Q: What does r2SCAN and r2SCAN+rVV10 give for MgSrBaAsP in Cmc21, No. 36 (remark: signs depend on the cell's orientation)?
A: The electrons' part of the Pockels coefficient (r33) is 2.00 pm/V, the electrons' part of the Pockels coefficient (r13) is -0.29 pm/V, the electrons' part of the Pockels coefficient (r42) is -0.06 pm/V, the electrons' part of the Pockels coefficient (r51) is -0.29 pm/V and the electrons' part of the Pockels coefficient (r23) is -0.06 pm/V.

Task: estimate the r2SCAN result for PbK2RbF8 in P2/m, No. 10.
Answer: energy above hull 44 meV/atom, cohesive energy 3.47 eV/atom, density 3.69 g/cm³ and formation energy with spin-orbit coupling -2.422 eV/atom

Q: What does PBEsol give for Ta2O5 in Cmmm, No. 65?
A: The computed band gap is 2.10 eV.
Experimentally, Ta2O5 (Amm2) has a band gap of 4.0 eV (powder, diffuse reflectance).

Task: estimate the r2SCAN result for Al4Sb3As in P-43m.
Answer: band edge's slope at 300 K (valence edge at a fixed lattice) 0.19 meV/K, band edge's zero point shift (valence edge at a fixed lattice) 29 meV and band edge's shift at 300 K (valence edge at a fixed lattice) 68 meV

Q: What does r2SCAN+U give for Ni3Mg2O8 in R-3m, No. 166?
A: The shear modulus is 77 GPa and the Young's modulus is 189 GPa.

Task: estimate the r2SCAN result for InIrZrMg in F-43m, No. 216 (absolute temperature 300 K).
Answer: median free path (heat carriers) 23 nm, median speed (heat carriers) 2.2 km/s and median lifetime (heat carriers) 9.6 ps

Task: estimate the PET-OMat-S (machine-learned potential) result for InCdAgSe3 in Cm, No. 8.
Answer: lowest optical phonon at the zone centre (negative if imaginary) 29.43 cm⁻¹

Task: estimate the r2SCAN result for the (100) surface of Mn3CoB4 in Pm (ending in MnB over MnB and MnB).
Answer: work function 4.63 eV

Q: What does r2SCAN give for Ga5VTi4 in P4/mmm, No. 123?
A: The formation energy is -0.48 eV/atom.

Q: What does r2SCAN with HSE06 band edges give for a native Zn interstitial in ZnBaO2 in P3121, No. 152 (remark: further charges may be stable)?
A: The transition level above valence band (+2/0) is 2.90 eV and the transition level below conduction band (+2/0) is 1.03 eV.

Q: What does HSE06 give for Al4Se5S in Cm?
A: The hole mass (harmonic mean over directions) is 1.020 m_e and the energy of mixing from Al2S3 and Al2Se3 in the Imm2 structure is 1.270 meV/atom.

Q: What does r2SCAN shifted to the HSE06 gap + spin-orbit coupling give for Bi2O3 in P1, No. 1?
A: The computed onset above band gap is 0.11 eV, the onset of direct absorption at 10 per μm is 3.03 eV, the direct absorption at 589 nm is 0.00 per μm and the efficiency of an ideal solar cell 0.5 μm thick by direct absorption is 13.2 %.

Q: What does r2SCAN give for AgCuAl2O4 in P-6m2?
A: The shear modulus is 71.6 GPa, the Young's modulus is 190 GPa, the Poisson ratio is 0.33, the density is 5.75 g/cm³, the hydrostatic bulk modulus is 176 GPa and the universal anisotropy index is 5.1.

Task: estimate the r2SCAN+rVV10 result for C6H6LiNO4 in P21/c, No. 14.
Answer: isochoric specific heat at 298 K 1.16 J/(g K)

Q: What does r2SCAN give for AlV7 in Cmmm, No. 65?
A: The states at the Fermi level is 1.16 per eV per atom.

Task: estimate the r2SCAN result for CuIrCa in Imma, No. 74.
Answer: electrons per atom (filled shells, Ir 5d) 8.4, band centre from the Fermi level (filled shells, Ir 5d) -2.74 eV, electrons per atom (filled shells, Cu 3d) 9.8 and band centre from the Fermi level (filled shells, Cu 3d) -3.18 eV

Task: estimate the rMS-RPBEl result for Hf3Zr3Ge2Si in P-62m, No. 189.
Answer: volume 19.6 Å³/atom

Q: What does optB88-vdW give for Sc2N in P63mc?
A: The density of states within about 0.2 eV of the Fermi level is 0.811 states/eV per atom.

Q: What does PBEsol give for Sr2B2O5 in Immm, No. 71?
A: The mean electron effective mass is 0.55 m_e.

Task: estimate the r2SCAN and PBEsol+U result for FeLaAsO in P4/nmm, No. 129.
Answer: electronic permittivity 20.2, ionic permittivity 10.7, refractive index 4.49, birefringence 2.283, reflectance below the gap 0.404 and electronic polarisability 15.1 Å³ per formula unit

Task: estimate the TASK result for Cl on the O site (next to 1 W) in hexagonal WO3 in P63/mcm, No. 193 (substituted fraction x = 1/18).
Answer: computed widest gap near the Fermi level 1.772 eV and computed gap between filled and empty levels 0.000 eV
Experiment gives undoped WO3 (monoclinic, P21/c) a band gap of 2.8 eV.

Q: What does r2SCAN give for In4RhCa in Cmcm, No. 63?
A: The colour CIELAB (L*) is 84, the colour CIELAB (a*) is 1, the colour CIELAB (b*) is 5 and the colour CIELAB (C*) is 5.

Q: What does HSE06 give for Cr on the As site in tetragonal As2O5 (on the 4a site, fractional coordinates 0.72, 0.72, 0)?
A: The transition level above valence band (+1/0) is 1.42 eV, the transition level below conduction band (+1/0) is 2.27 eV, the transition level above valence band (0/-1) is 2.45 eV and the transition level below conduction band (0/-1) is 1.23 eV.

Task: estimate the r2SCAN result for ZnAu3Pd4 in I4/mmm, No. 139.
Answer: resistivity times mean free path along worst axis 13.8 ×10⁻¹⁶ Ω m²